Sm3Lu3MoTe2 (Amm2) by the Hubbard-I limit (on PBEsol, with multiplets scaled to measurement) → energy of the unoccupied 4f level above the Fermi level 0.69 eV, lanthanide valence in the Hubbard-I approximation 3